DFT results

Within r²SCAN, MnGa2Se4 (I-42m) (at 300 K) is found to have a cubic anharmonic force as a percentage of the harmonic force at classical thermal displacements of 19, a 4ph percentage of the scattering rate of heat-carrying modes of 9 and a tunnelling contribution as a percentage of thermal conductivity of 1.
AcGa3(BO3)4 (R32) was studied in r²SCAN shifted to the HSE06 gap, where its n(E ⊥ c) at 589 nm equals 1.82 and its RI at 589 nm (along c) equals 1.76.
Within r²SCAN, La2MoCrC3 (Cm) (remark: metallic, and in good metals electrons carry most of the heat) is found to have a B/G ratio of 1.89, a longitudinal sound velocity of 5.36 km/s, a transverse acoustic velocity of 2.99 km/s, a v<sub>m</sub> of 3.32 km/s, a θ<sub>Debye</sub> of 393 K and a minimum lattice thermal conductivity κ<sub>min</sub> of 1.0 W/(m·K).
C16H14MnN8 (P21/c) was studied in r²SCAN+rVV10, where its C11 equals 12.4 GPa, its C12 equals 11.8 GPa, its C13 equals 4.5 GPa, its C22 equals 18.9 GPa, its C23 equals 6.8 GPa and its C33 equals 23.8 GPa.
monoclinic Ru6 Si1 V5 (P2/m) was studied in r²SCAN, where its density of states at the Fermi level equals 0.63 per eV per atom.
A neutral Ni vacancy in CoNi2Ga6 (P-3m1) (36-atom cell) was studied in HSE, where its average DOS within approximately ±0.4 eV of the Fermi level equals 0.370 states/eV per atom.
Within r²SCAN, orthorhombic Am3 La1 N4 (Cmmm) is found to have a distance between the nearest americium and nitrogen atoms of 2.45 Å and a distance between the nearest lanthanum and nitrogen atoms of 2.61 Å.
hexagonal Mo1 S2 Se2 Ta1 (P-6m2) was studied in r²SCAN+rVV10 (remark: metallic, and in good metals electrons carry most of the heat), where its B/G ratio equals 1.66, its longitudinal sound velocity equals 3.73 km/s, its transverse acoustic velocity equals 2.16 km/s, its v<sub>m</sub> equals 2.40 km/s, its θ<sub>Debye</sub> equals 262 K and its minimum lattice thermal conductivity κ<sub>min</sub> equals 0.61 W/(m·K).
Within r²SCAN, orthorhombic As1 Cu3 S4 (Pmn2<sub>1</sub>) is found to have an enthalpy of formation of -0.28 eV per atom. In experiments on it, the formation enthalpy is -172.2 kJ/mol, or -0.2231 eV/atom (powder, 298 K, EMF).
cubic Al1 Fe1 (Pm-3m) was studied in AM05 (remark: without LO-TO splitting), where its top zone-centre optical mode equals 364 cm⁻¹.
the rhombohedral Cd1 Ga1 Sb1 Te1(11-20) surface (R3m) was studied in r²SCAN, where its surface formation energy equals 0.36 J/m2.
Within r²SCAN+rVV10, orthorhombic Br4 In1 Na1 Sr1 (Imma) is found to have an electron effective mass of 1.40 m_e.